Computed values

When Pb8Cd(BO3)6 (R-3) is calculated with r2SCAN meta-GGA, the electron Frohlich coupling is 6.61, the hole Frohlich coupling is 9.46 and the mean longitudinal polar phonon is 37 meV. When BaEu2F8 (C2/m) is calculated with r2SCAN meta-GGA, the electrons per atom (filled shells, F 2p) is 5.6 and the band centre from the valence band top (filled shells, F 2p) is -2.54 eV. We ran r2SCAN meta-GGA on SrMgGa3 (Cmcm) and found that its plasma frequency is 4.13 eV, its rms Fermi velocity is 6.76 ×10⁵ m/s, its resistivity times mean free path is 20.3 ×10⁻¹⁶ Ω m², its lowest plasma frequency is 2.97 eV, its highest plasma frequency is 5.01 eV and its resistivity times mean free path along best axis is 13.8 ×10⁻¹⁶ Ω m². We ran revPBE on Fe4O5 (Cmcm) and found that its bulk modulus is 163 GPa. Measurements on it find a bulk modulus of 188 GPa (high-pressure Fe4O5, powder, 300 K, synchrotron XRD in diamond-anvil cell). When Ba3SrN2F2 (Cm) is calculated with r2SCAN meta-GGA (remark: signs depend on the cell's orientation), the Pockels coefficient (r31) is -4.17 pm/V, the Pockels coefficient (r13) is -3.62 pm/V, the Pockels coefficient (r11) is 2.34 pm/V and the Pockels coefficient (r51) is 1.86 pm/V. When Si on Hf's site next to Ta on Hf's site in HfO2 (Pca21) is calculated with HSE06 hybrid DFT (remark: the host may rearrange around Si_Hf–Ta_Hf(+3)), the binding energy (positive if they attract) (Si_Hf(+1) + Ta_Hf(+1) + h⁺ → Si_Hf–Ta_Hf(+3)) is 0.25 eV. When a strontium vacancy in Sr2PO3N (Pnma) (site 4c at 0.16 0.25 0.58) is calculated with r²SCAN with HSE06 band edges, the zero phonon line (electron capture at charge -1) is 3.67 eV, the relaxation energy (electron capture at charge -1) is 1.17 eV, the mean phonon energy (electron capture at charge -1) is 74 meV, the lower bound on the Huang Rhys factor (electron capture at charge -1) is 15.8, the classical barrier to nonradiative capture (electron capture at charge -1) is 1.33 eV and the emission peak if radiative (electron capture at charge -1) is 2.49 eV. When ZrTi2N (Cmmm) (on the lattice of ZrTi2O) is calculated with r²SCAN+rVV10+SOC, the density of states within about 0.2 eV of the Fermi level is 0.426 states/eV per atom and the mean Fermi velocity is 3.843 10⁵ m/s. We ran r²SCAN+U shifted to the HSE06 gap on NaZnCrCl6 (P-31c) and found that its onset of direct absorption at 1 per μm is 4.21 eV, its calculated onset above band gap is 0.10 eV, its onset of direct absorption at 10 per μm is 4.45 eV, its direct absorption at 589 nm is 0.00 per μm and its efficiency of an ideal solar cell 0.5 μm thick by direct absorption is 0.0 %. We ran r2SCAN meta-GGA on BaMg2Ti2O7 (Imm2) and found that its calculated non-polar reference's band gap is 1.96 eV. We ran r²SCAN+rVV10 with HSE06 band edges on F on Te's site in BiGeTe3 (P-31m) (in the growth that favours it most) and found that its formation energy with Fermi level in mid gap is 0.94 eV. We ran r²SCAN + SOC on Cu2ZnSnSe3S (Cm) (remark: The undoped crystal's own electrons and holes change the coefficient by 10 μV/K or more up to 10¹⁹ per cm³ at 300 K, up to 10²⁰ at 600 K and up to 10²⁰ at 900 K, and the second set's often at heavier doping and lower temperature too. Those values, of which some even have their sign reversed, hang on the gap, and on giving electrons and holes the same relaxation time. r2SCAN usually makes a gap too narrow. HSE06 gives these bands a gap of 0.68 eV) and found that its undoped Seebeck coefficient (third, 300 K) is -88 μV/K, its undoped Seebeck coefficient (third, 600 K) is -65 μV/K and its undoped Seebeck coefficient (third, 900 K) is -47 μV/K.